## Ti2WRh9 (P4/mmm)
r2SCAN results
energy above hull: 0.0 meV/atom
cohesive energy: 6.08 eV/atom
states at Fermi level: 0.53 per eV per atom
unenhanced Sommerfeld coefficient: 15.1 mJ/(mol K²)
density: 11.92 g/cm³
formation energy with spin-orbit coupling: -0.550 eV/atom

## kotulskite (palladium monotelluride) (PdTe) (P63/mmc)
PBEsol+DMFT results
electronic heat capacity coefficient γ: 2.526 mJ/(mol K²)
observed: Sommerfeld coefficient = 6.3 mJ/(mol K²) (below 10 K, from the heat capacity, on a polycrystal)

## double perovskite Ba2O6SbSc
r2SCAN results
isochoric heat capacity (50 K): 35 J/(mol K)
isochoric heat capacity (100 K): 93 J/(mol K)
isochoric heat capacity (200 K): 167 J/(mol K)
isochoric heat capacity (298 K): 202 J/(mol K)
isochoric heat capacity (600 K): 235 J/(mol K)
isochoric heat capacity (1000 K): 244 J/(mol K)

## Au3BaGe (P4/nmm)
r2SCAN results
energy above hull: 0.0 meV/atom
cohesive energy: 3.82 eV/atom
states at Fermi level: 0.49 per eV per atom
unenhanced Sommerfeld coefficient: 5.80 mJ/(mol K²)
density: 11.32 g/cm³
formation energy with spin-orbit coupling: -0.578 eV/atom

## F5H4K (I41/a)
r2SCAN results
isochoric heat capacity (50 K): 58 J/(mol K)
isochoric heat capacity (100 K): 100 J/(mol K)
isochoric heat capacity (200 K): 135 J/(mol K)
isochoric heat capacity (298 K): 157 J/(mol K)
isochoric heat capacity (600 K): 194 J/(mol K)
isochoric heat capacity (1000 K): 214 J/(mol K)

## (110)-oriented Mn2SiTa surface (Fm-3m), 8.2 Å film
PBEsol+DMFT results
electronic heat capacity coefficient γ: 35.432 mJ/(mol K²)

## CeSe3Yb (Cmcm)
r²SCAN+rVV10 results
cohesive energy: 5.02 eV/atom
states at Fermi level: 1.63 per eV per atom
unenhanced Sommerfeld coefficient: 19.25 mJ/(mol K²)
density: 6.99 g/cm³

## InLa2Pt4Sn3 (P-4m2)
r2SCAN results
energy above hull: 5 meV/atom
cohesive energy: 5.25 eV/atom
states at Fermi level: 0.52 per eV per atom
unenhanced Sommerfeld coefficient: 12.2 mJ/(mol K²)
density: 11.17 g/cm³
formation energy with spin-orbit coupling: -0.947 eV/atom

## Fe4InZr (F-43m)
r2SCAN results
energy above hull: 43 meV/atom
cohesive energy: 4.57 eV/atom
states at Fermi level: 1.04 per eV per atom
unenhanced Sommerfeld coefficient: 14.76 mJ/(mol K²)
density: 8.05 g/cm³

## AcCdF8Na2 (Pmmm)
r2SCAN results
energy above hull: 85 meV/atom
cohesive energy: 4.20 eV/atom
states at Fermi level: 0.23 per eV per atom
unenhanced Sommerfeld coefficient: 6.6 mJ/(mol K²)
density: 5.11 g/cm³
formation energy with spin-orbit coupling: -3.051 eV/atom

## Ba8Pt4Ag (Cm)
r2SCAN results
energy above hull: 77 meV/atom
cohesive energy: 3.83 eV/atom
states at Fermi level: 0.42 per eV per atom
unenhanced Sommerfeld coefficient: 12.9 mJ/(mol K²)
density: 5.72 g/cm³
formation energy with spin-orbit coupling: -0.563 eV/atom

## YMnFe (Imma)
r2SCAN results
energy above hull: 120 meV/atom
cohesive energy: 3.94 eV/atom
states at Fermi level: 1.20 per eV per atom
unenhanced Sommerfeld coefficient: 8.46 mJ/(mol K²)
density: 6.02 g/cm³

## amorphous Fe64Co18B10P8
r2SCAN results
remark: a learned potential made the glass
vibrational entropy at 300 K: 3.22 k_B per atom
zero-point energy: 43.6 meV/atom

## Cu2Ga8Ir (C2/m)
r2SCAN results
energy above hull: 102 meV/atom
cohesive energy: 3.53 eV/atom
states at Fermi level: 0.28 per eV per atom
unenhanced Sommerfeld coefficient: 7.4 mJ/(mol K²)
density: 8.18 g/cm³
formation energy with spin-orbit coupling: -0.102 eV/atom

## Hg2AgAlTe4 (I-42m)
r2SCAN results
lowest optical phonon at the zone centre (negative if imaginary): 23.85 cm⁻¹
mean linear thermal expansion coefficient at 300 K: 7.113 10⁻⁶/K
mean Grüneisen parameter at 300 K: 0.762
heat capacity at constant pressure at 300 K: 193.60 J/(mol K)
entropy at 298.15 K: 384.88 J/(mol K)

## AlCaPd3 (Cm)
r2SCAN results
energy above hull: 84 meV/atom
cohesive energy: 4.32 eV/atom
states at Fermi level: 0.27 per eV per atom
unenhanced Sommerfeld coefficient: 3.25 mJ/(mol K²)
density: 7.12 g/cm³